[r2SCAN] Pa1 Si2 (space group P6/mmm, no. 191): energy of formation = -0.52 eV per atom
[r2SCAN] Mo1 O6 Sr2 W1 (space group P2₁/c, no. 14): Neel temperature = 430 K, mean field temperature = 549 K, Curie Weiss temperature = -181 K, magnon bandwidth = 302 meV, fastest magnon speed = 62 km/s, slowest magnon speed = 36 km/s
[r2SCAN] Co2 Ga5 Zr1 (space group I4/mmm, no. 139): permittivity at 633 nm (ε1) = 7.6, permittivity at 633 nm (ε2) = 20
[r2SCAN + SOC] Ag1 In1 S5 Zn3 (space group P1, no. 1), conduction-band electrons: highest power factor over relaxation time (300 K) = 1.7 ×10¹⁰ W/(m K² s), highest power factor over relaxation time (600 K) = 4.7 ×10¹⁰ W/(m K² s), highest power factor over relaxation time (900 K) = 8.2 ×10¹⁰ W/(m K² s)
[Meep, on r2SCAN with the gap of HSE06] Ag1 Ca1 La1 S1 Se2 (space group Pnma, no. 62): wire-grid extinction ratio at 248 nm = 49.1 dB, wire-grid transmittance at 248 nm = 42 %
[PBEsol] Al1 Ga1 Ge2 Ta8 (space group P422, no. 89): lowest optical phonon at the zone centre (negative if imaginary) = 92.27 cm⁻¹
[r2SCANh] Fe1 O3 V1 (space group R3c, no. 161): computed least direct gap = 1.82 eV, density = 5.13 g/cm³, energy above competing phases = 14 meV/atom
[r2SCAN] Ca2 H8 U1 (space group Immm, no. 71): energy above hull = 0.0 meV/atom, cohesive energy = 3.12 eV/atom, density = 4.93 g/cm³, formation energy with spin-orbit coupling = -0.550 eV/atom
[r2SCAN] Sc2In (space group P63/mmc), In and Sc on each other's sites, charge: 0: energy to exchange two nearby atoms = 1.96 eV
[r2SCAN] GaOsO4 (space group I41md): plasma frequency = 0.23 eV, rms Fermi velocity = 1.09 ×10⁵ m/s, lowest plasma frequency = 0.21 eV, highest plasma frequency = 0.24 eV
[RS-DDH] cubic magnesium peroxide, -1% (001) biaxial strain: computed band gap = 8.21 eV [experimental value: MgO2 (Pa-3): optical gap 4.41 eV (nanostructure, UV-Vis absorption)]
[r2SCAN] Zn8TeSe7 (space group P-4m2): energy of formation = -0.81 eV per atom